Simulation summary

orthorhombic Zr2HfAs3 (No. 71) was studied in r2SCAN, where its unscreened plasma frequency equals 5.59 eV, its √⟨v_F²⟩ equals 7.29 ×10⁵ m/s, its figure of merit ρ_0λ equals 11.9 ×10⁻¹⁶ Ω m², its lowest plasma frequency ω_p equals 4.94 eV, its max. plasma freq. equals 6.24 eV and its ρλ product along the best axis equals 9.86 ×10⁻¹⁶ Ω m².
rhombohedral Nb5Mn2 (No. 166) was studied in SevenNet-l3i5 (machine-learned potential), where its shear modulus (VRH average) equals 27.25 GPa, its Young's modulus (Voigt–Reuss–Hill average) equals 77.91 GPa, its elastic stiffness c11 equals 219.9 GPa, its elastic stiffness c12 equals 155.9 GPa, its elastic stiffness c13 equals 160.5 GPa and its elastic stiffness c33 equals 271.2 GPa.
Within r²SCAN+SOC, n-type conduction in orthorhombic InP4N7 (No. 31) is found to have a S at carrier concentration 1e+18 cm⁻³ and T = 900 K of -763 μV K⁻¹, a S at carrier concentration 1e+19 cm⁻³ and T = 900 K of -564 μV K⁻¹, a S at carrier concentration 1e+20 cm⁻³ and T = 900 K of -367 μV K⁻¹ and a S at carrier concentration 1e+21 cm⁻³ and T = 900 K of -176 μV K⁻¹.
Within PBEsol, cubic BiTaK2O6 (No. 225) is found to have an electron band mass of 0.26 m0.
cubic SnMn3Cs4Cl12 (No. 229) was studied in r²SCAN+U+rVV10 shifted to the HSE06 gap, where its direct absorption onset at α = 10 μm⁻¹ equals 4.32 eV, its coefficient of direct absorption for 589 nm light equals 0.00 per μm and its ideal PCE at 0.5 μm absorber thickness (direct transitions only) equals 0.1 %.
Within r2SCAN, tetragonal In2Pt2IrSc5 (No. 127) is found to have a width of the photon-energy range with hyperbolic dispersion of 0.00 eV and an interband ε_2 averaged over 800–2500 nm of 43.
TaNbGe (Fmmm) was studied in r2SCAN, where its size of the Nb NMR quadrupolar coupling C_Q equals 32.1 MHz, its maximum niobium nuclear quadrupole resonance (NQR) frequency equals 5.01 MHz, its electric field gradient (EFG) V_zz at germanium nuclei equals 12.7 ×10²¹ V/m², its Ge-site field-gradient asymmetry parameter equals 0.00, its size of the Ge NMR quadrupolar coupling C_Q equals 60.4 MHz and its maximum germanium nuclear quadrupole resonance (NQR) frequency equals 10.1 MHz.
orthorhombic CaLiNaI4 (No. 62) was studied in an estimate of Ce³⁺'s light (PBEsol ΔSCF and a learned potential's force constants), where its estimated Ce³⁺ Stokes shift equals 0.20 eV and its estimated FWHM of each of the two Ce³⁺ emission bands at 300 K equals 169 meV.
Within r2SCAN, SmCuS2 (P21/c) (at 300 K) is found to have a lattice contribution to the thermal conductivity parallel to a of 1.6 W/(m K), a κ_lat (b axis) of 2.0 W/(m K) and a κ_L along c of 1.7 W/(m K).
Within r2SCAN, cubic SnAlRu2 (No. 225) is found to have a C11 of 372 GPa, a C12 of 138 GPa and a C44 of 107 GPa.
Within r²SCAN+rVV10, CsCeCl5 (C2/c) is found to have an avg. Bader vol. (Cs) of 38.6 Å^3, an avg. Bader vol. (Ce) of 17.8 Å^3 and an avg. Bader vol. (Cl) of 33.2 Å^3.
monoclinic Al5Zn2Hf (No. 12) was studied in r2SCAN (remark: elastically unstable), where its C46 equals -11.2 GPa.
CsAgTcCl6 (P-31c) was studied in r²SCAN+rVV10, where its magnetization M equals 0.0 μB per atom.
cubic antiperovskite AlLa3N was studied in r2SCAN, where its ρ equals 5.74 g/cm3, its energy relative to competing phases equals -64 meV atom⁻¹, its cohesive energy of the solid equals 4.92 eV/atom and its DOS at the Fermi level equals 0.46 per eV per atom.
Within r2SCAN, YSc4Rh5 (P4/mmm) is found to have an intensity reflection coefficient at 450 nm of 29 %, an intensity reflection coefficient at 550 nm of 46 %, an intensity reflection coefficient at 633 nm of 56 % and an intensity reflection coefficient at 650 nm of 56 %.
As substituting for Si at the Si(001)/SiO2 interface (abrupt model) (1.69×10¹⁴ cm⁻²) was studied in r2SCAN (remark: includes band bending; an idealized interface; this method failed its lab check), where its upward shift of the SiO2 band edges relative to silicon caused by the dopant equals -0.78 eV.
Nd_Zn in orthorhombic ordered Mg0.5Zn0.5S (No. 26) was studied in r²SCAN with HSE06 band edges (remark: further charges may be stable), where its N_unpaired (excluding 4f, q = +1) equals 0.00 and its N_unpaired (excluding 4f, q = 0) equals 1.
CaRhSi2 (Cmcm) was studied in r2SCAN, where its unscreened plasma frequency equals 5.19 eV, its √⟨v_F²⟩ equals 7.00 ×10⁵ m/s, its figure of merit ρ_0λ equals 13.1 ×10⁻¹⁶ Ω m², its lowest plasma frequency ω_p equals 3.50 eV, its max. plasma freq. equals 6.55 eV and its ρλ product along the best axis equals 8.07 ×10⁻¹⁶ Ω m².
C10H11BrO3 (Cc) was studied in r²SCAN+rVV10, where its avg. Bader vol. (C) equals 8.8 Å^3, its avg. Bader vol. (H) equals 6.3 Å^3, its avg. Bader vol. (O) equals 13.2 Å^3 and its avg. Bader vol. (Br) equals 36.1 Å^3.
sellaite (MgF2) (+2% isotropic strain within the (110) plane) was studied in LDA, where its E_strain equals 7.048 meV atom⁻¹ and its direction-averaged in-plane stress σ_ip (positive for tension) equals 4.935 GPa.
Within r²SCAN+rVV10 with HSE06 band edges, I4/mmm Sr2ZnN2(001) on R-3m Ba2NF(10-14) is found to have a valence band discontinuity ΔE_v (positive if higher in Sr2ZnN2) of -0.152 eV and a conduction band discontinuity ΔE_c (positive if higher in Sr2ZnN2) of -0.370 eV.
Within r2SCAN, Sc_Y in YO glass (atomic ratio Y:O = 40:60) (averaged over sites, E_F − E_v = 0, μ(Sc) = E(hcp Sc) and μ(Y) = E(hcp Y) per atom) (remark: the same calculation in HSE06 failed its lab check; a learned potential made the glass) is found to have a defect formation energy (q = +1) of 0.03 eV, a defect formation energy (q = 0) of 0.15 eV and a defect formation energy (q = -1) of 4.09 eV.
La3Ir4Ga2 (C2/m) was studied in r2SCAN, where its interband contribution to ε_2 at 3 eV equals 14 and its interband contribution to ε_2 at 5 eV equals 7.9.
Within r²SCAN+rVV10, monoclinic HfO2(10-1) grown on fcc Pt(100) (remark: this method missed its lab check) is found to have an out-of-plane static ε_r of the film of 16.2.
Ca2PBr (R-3m) was studied in r²SCAN+rVV10, where its electron band mass equals 0.48 m0.
rhombohedral Ga4InN2As3 (No. 160) (pressure: 6 GPa) was studied in r2SCAN, where its min. optical phonon freq. at Γ (imag. as negative) equals 28.17 cm⁻¹.
Within r2SCAN, V-phase Ni4Nb4Si7 is found to have a shear modulus G of 119 GPa, a Young's modulus (Y) of 301 GPa, a Poisson coefficient of 0.26, a ρ of 6.80 g/cm3, a bulk modulus −V(∂P/∂V) of 211 GPa and a universal elastic anisotropy (A_U) of 0.06.
Experimentally, Rb2SnCl6 (Fm-3m) has an optical gap of 4.42 eV (powder, diffuse reflectance). vacancy-ordered double perovskite Rb2SnCl6 (Fm-3m) was studied in mTASK, where its calculated minimum vertical band gap equals 4.215 eV.
H_i in monoclinic Mo2HfO8 (No. 15) (in the growth limit that most favours this defect) was studied in r²SCAN with HSE06 band edges, where its formation energy at the VBM for charge state +1 equals -2.43 eV and its formation energy at the VBM for charge state 0 equals 0.86 eV.
Within r2SCAN, hexagonal Au2PtMg3Y3 (No. 189) is found to have an interband contribution to ε_2 at 0.5 eV of 77, an interband contribution to ε_2 at 0.75 eV of 53, an interband contribution to ε_2 at 1 eV of 32, an interband contribution to ε_2 at 1.25 eV of 23, an interband contribution to ε_2 at 1.5 eV of 15 and an interband contribution to ε_2 at 2 eV of 17.
Within r2SCAN, orthorhombic NiCoTaHf (No. 38) is found to have a formation enthalpy of -0.3 eV/atom.
orthorhombic ordered Nb2Se0.5S0.5 (No. 74) was studied in MS-PBEl, where its calculated bandgap equals 0.0 eV.